Benchmark for Ruddlesden–Popper Sr3Ir2O7 (I4/mmm)

Lattice constant c
- experiment: 20.879 Å (tetragonal, Ruddlesden-Popper n = 2)
- experiment: 20.892 Å (tetragonal Ruddlesden-Popper n=2, single crystal, 300 K, single-crystal x-ray diffraction)
- calculated, GGA-PBEsol: 20.48 Å

Lattice constant a
- experiment: 3.896 Å (tetragonal, earlier tetragonal refinement)
- experiment: 3.897 Å (tetragonal Ruddlesden-Popper n=2, single crystal, 300 K, single-crystal x-ray diffraction)
- calculated, GGA-PBEsol: 3.922 Å